Simulation summary

intermetallic InSn in P4/mmm, no. 123, -2% uniaxial deformation along [100] by LDA => DOS near E<sub>F</sub> (about ±0.2 eV) 0.496 states/eV per atom, mean Fermi velocity ⟨v<sub>F</sub>⟩ 11.20 10⁵ m/s
calcium palladium zinc silicide Ca<sub>2</sub>Pd<sub>3</sub>ZnSi<sub>4</sub> in P-4m2, no. 115 by r²SCAN => L* 81, a* value 0.00, CIELAB b* (+ yellow, − blue) 13, colour coordinate C* (CIELAB) 13
copper cadmium indium selenide CuCd<sub>2</sub>InSe<sub>4</sub> in Cm, no. 8 by r²SCAN => G 18 GPa, Young's modulus of elasticity 48 GPa
ilmenite-type MnVO<sub>3</sub> in P-1, no. 2 by r²SCAN+U and HSE06 => strongest infrared line wavenumber 535 cm⁻¹, intensity of the strongest IR band 1070 km/mol, total infrared absorption intensity 5574 km/mol, highest LO frequency of the IR-active modes 781 cm⁻¹
wurtzite ZnO in P63mc, Cl on O's site next to a vacancy of Zn by r²SCAN => pairing energy for Cl<sub>O</sub><sup>•</sup> + v<sub>Zn</sub><sup>×</sup> ⇌ (Cl<sub>O</sub>–v<sub>Zn</sub>)<sup>•</sup> (positive means attraction) 1.24 eV, pairing energy for Cl<sub>O</sub><sup>•</sup> + v<sub>Zn</sub>′ ⇌ (Cl<sub>O</sub>–v<sub>Zn</sub>)<sup>×</sup> (positive means attraction) 1.57 eV, pairing energy for Cl<sub>O</sub><sup>•</sup> + v<sub>Zn</sub>′′ ⇌ (Cl<sub>O</sub>–v<sub>Zn</sub>)′ (positive means attraction) 1.87 eV
NiSiSb in P2<sub>1</sub>/c, no. 14 by r²SCAN => bare intraband plasma frequency ħω_p 1.89 eV, minimum unscreened plasma energy over polarizations 1.67 eV, lowest-energy plasmon 18.14 eV, solar absorptance of an opaque sample 41 %, light transmittance τ<sub>v</sub> of a 10 nm layer 11 %, spectral width of the indefinite-permittivity range 0.00 eV
rubidium calcium mercury fluoride Rb<sub>2</sub>CaHgF<sub>6</sub> in Fm-3m, no. 225 by r²SCAN => VB1–VB2 splitting 0.00 eV
In<sub>5</sub>GaN<sub>5</sub>As in Cm, no. 8 by HSE06 => DOS near E<sub>F</sub> (about ±0.4 eV) 0.048 states/eV per atom
Sr2PdCu3As4 in P-4m2 by r²SCAN => interband imaginary permittivity ε″ at 3 eV 8.7, interband imaginary permittivity ε″ at 5 eV 7.5
Zr2Co2Pt in P4/mbm by r²SCAN => average partial charge on zirconium by Bader partitioning 1.59 e, average partial charge on cobalt by Bader partitioning -0.86 e, average partial charge on platinum by Bader partitioning -1.45 e
lithium silver bismuth sulfide LiAgBi<sub>2</sub>S<sub>4</sub> in P2/m, no. 10, point defect v<sub>S</sub>, 2m site (0.24, 0, 0.75), most favorable growth conditions for the defect by r²SCAN with HSE06 band edges (remark: further charges may be stable) => formation energy in the +2 charge state with the Fermi level at the valence band maximum 0.44 eV, formation energy in the 0 charge state with the Fermi level at the valence band maximum 1.28 eV
P-62m Pd2Ge(10-10) on P63mc CdS(11-20) by r²SCAN+rVV10 => shortest interatomic distance across the interface 2.48 Å, interface dipole potential 0.08 eV
Ti2CuSi2 in C2/m by r²SCAN => G 87 GPa, Young's modulus of elasticity 220 GPa
intermetallic Ta<sub>2</sub>IrPd in P4/mmm, no. 123 by r²SCAN (remark: metallic, and in good metals electrons carry most of the heat) => B/G ratio 2.46, longitudinal sound velocity 4.74 km s⁻¹, transverse acoustic velocity 2.44 km s⁻¹, v<sub>m</sub> 2.73 km s⁻¹, θ<sub>Debye</sub> 323 K, κ<sub>L</sub>,min 0.84 W m-1 K-1
intermetallic TiPd<sub>2</sub>Co in P4/mmm, no. 123 by MACE-MPA-0 (machine-learned potential) => elastic stiffness coefficient c<sub>44</sub> 113.0 GPa, Poisson's ratio (Hill) 0.283, polycrystalline longitudinal sound velocity 5.732 km s⁻¹, transverse wave speed c<sub>T</sub> in a polycrystalline solid 3.152 km s⁻¹, Debye temperature Θ<sub>D</sub> from the average sound velocity 433.7 K
botallackite (dicopper chloride trihydroxide) by r²SCAN+rVV10 => pressure derivative of the band gap 24.6 meV/GPa, calculated hydrostatic deformation potential of the gap (dE_g/dlnV) -1.16 eV, calculated hydrostatic deformation potential of the lowest direct gap (dE/d ln V) -0.26 eV, volume scaling exponent of the magnetic moment -0.04, inverse volume compressibility 47.2 GPa
rubidium strontium uranium sulfide Rb<sub>2</sub>SrU<sub>2</sub>S<sub>7</sub> in I4/mmm, no. 139 by r²SCAN+rVV10 => magnitude of the Sr quadrupole coupling constant 1.89 MHz, highest ν<sub>NQR</sub>(Sr) 0.314 MHz
intermetallic Nb<sub>6</sub>NiPd in I4/mmm, no. 139 by r²SCAN => n(Nb 4d) per atom summed over filled states 4.2, occupied Nb 4d band centre relative to E<sub>F</sub> -2.07 eV, n(Ni 3d) per atom summed over filled states 8.8, occupied Ni 3d band centre relative to E<sub>F</sub> -2.01 eV, n(Pd 4d) per atom summed over filled states 9.1, occupied Pd 4d band centre relative to E<sub>F</sub> -4.04 eV
ordered Mg<sub>0.5</sub>Zn<sub>0.5</sub>Se in Pmn2<sub>1</sub>, no. 31, point defect v<sub>Mg</sub> by r²SCAN+rVV10 with HSE06 band edges => zero-phonon line energy E<sub>ZPL</sub> for capture of an electron by the defect with charge -1 1.48 eV, reorganization energy for electron capture by the q = -1 defect 0.40 eV, average phonon energy for electron capture in charge state -1 26 meV, lower limit on the Huang–Rhys factor for electron capture by a center of charge -1 15.0, classical NMP barrier (e⁻ capture, initial charge state -1) 0.75 eV, emission peak energy for radiative electron capture in charge state -1 1.09 eV
intermetallic Li<sub>2</sub>CuSn in F-43m, no. 216, 119Sn Mössbauer spectroscopy by r²SCAN => Sn Mössbauer isomer shift with respect to CaSnO<sub>3</sub> or SnO<sub>2</sub> 1.76 mm/s, Sn quadrupole splitting 0.00 mm/s
cadmium aluminum nitride CdAl<sub>3</sub>N in Pm-3m, no. 221 by HSE06 => calculated VBM–CBM gap 0.00 eV
uranium cobalt arsenide UCoAs<sub>2</sub> in P4/nmm, no. 129 by r²SCAN => J<sub>s</sub> 0.094 T, spin polarization P at the Fermi energy 49 % [measured: net moment = 0.45 μB/atom (roughly)]
calcium aluminum gallium telluride Ca<sub>2</sub>Al<sub>3</sub>GaTe<sub>8</sub> in C2, no. 5 by GGA-PBEsol (remark: doubtful: it relaxed to a cell whose proportions differ from the given one's by over 8%) => calculated VBM–CBM gap 1.74 eV
AcSbS<sub>3</sub> in P2<sub>1</sub>/c, no. 14 by r²SCAN+rVV10 => calculated VBM–CBM gap 1.97 eV